Calculated properties

1. TlCuMnTe2 (space group I-4m2): HSE06 hybrid DFT calculated minimum direct energy gap 1.25 eV
2. HfSn2S5Se (space group Cm), 2D slab, 2 layers: r2SCAN+D3(BJ) energy of cleavage 0.30 J m⁻²
3. zincblende CdTe: r2SCAN meta-GGA formation energy -0.56 eV per atom [experiment: formation enthalpy = -100 kJ/mol (zincblende)]
4. Rh2SiP (space group P21/m): r2SCAN meta-GGA volume per atom 13.9 Å3/atom
5. NbO2Cl (space group Pnma): r2SCAN+D4 volumetric mass density 3.60 g/cm^3, ΔE vs. competing phases 16 meV/atom
6. Sb2SeTe2 (space group R3m), 2D slab, 2 layers: PET-OMat-S+D3(BJ) (machine-learned potential) energy of cleavage 0.42 J m⁻²
7. KNaTl2S4 (space group P4/mcc): r2SCAN meta-GGA calculated band gap 1.66 eV
8. PbLu2S4 (space group Pnma): r2SCAN meta-GGA calculated minimum direct energy gap 2.63 eV
9. BaIn2PbBi (space group I-4m2): r2SCAN meta-GGA formation energy -0.45 eV per atom
10. Gd2Cu2In (space group P4/mbm): r2SCAN meta-GGA formation energy -0.39 eV per atom
11. zinc-blende BP (space group F-43m), at 20 GPa: DFT (PBE) volume per atom 10.8 Å3/atom [experiment: BP (F-43m) at ambient pressure: volume = 11.68 Å³/atom (diffraction)]
12. LaTeCl (space group P4/nmm): rev-vdW-DF2 formation energy -2.12 eV per atom
13. Pb2HoSbO6 (space group P21/c): r2SCAN, of the electrons alone, at long wavelengths index of refraction (n) 2.294, Δn 0.023
14. AgAlGe (space group Ima2): r2SCAN meta-GGA ⟨σ_abs⟩/V over the 700–1350 nm band for a small sphere in H₂O 2.4 μm² per μm³, ⟨σ_abs⟩/V over the 400–700 nm band for a small sphere in H₂O 8.6 μm² per μm³
15. NaCrGe2O6 pyroxene: r2SCAN+U volumetric mass density 4.59 g/cm^3
16. Mo2SeTe3 (space group Imm2), +2% biaxial strain in the (010) plane, other dimensions held: rev-vdW-DF2 mean nearest-neighbour distance 2.688 Å, minimum first-shell coordination distance d_min of Te 2.737 Å, first-shell Te bond distance (max.) 2.759 Å